Q: What does r²SCAN give for PbIn2S4 (space group Pnma) (temp. 300 K)?
A: The lattice thermal conductivity along the a axis is 0.59 W/m-K, the κ_L,b is 1.1 W/m-K and the κ_ph ∥ c is 0.64 W/m-K.

Q: What does r²SCAN give for CuFeS2 (space group I-42d) (at 300 K)?
A: The lattice thermal conductivity along the a axis is 12 W/m-K, the κ_L,b is 12 W/m-K and the κ_ph ∥ c is 12 W/m-K.
Experiment gives CuFeS2 (I-42d) a thermal conductivity of 10.5 W/(m K) (300 K, steady-state longitudinal heat flow) and a thermal conductivity of 0.065 W/(cm K), or 6.5 W/(m K) (chalcopyrite).

Q: What does r²SCAN give for VFe4AlSi2 (space group R-3m) (temp. 300 K)?
A: The lattice thermal conductivity κ_L is 52 W/m-K, the isotopically pure lattice thermal conductivity is 57 W/m-K, the lattice thermal conductivity κ_L for 100 nm grains is 33 W/m-K, the thermal diffusivity α (lattice only) is 16 mm²/s, the heat capacity at constant volume (C_v) is 3.22 MJ/(m³ K) and the heat-capacity-weighted anharmonic phonon linewidth as a percentage of frequency is 0.20.

Q: What does r²SCAN give for RbAuO (space group I4/mmm) (temp. 300 K)?
A: The lattice thermal conductivity along the a axis is 1.6 W/m-K, the κ_L,b is 1.6 W/m-K and the κ_ph ∥ c is 1.8 W/m-K.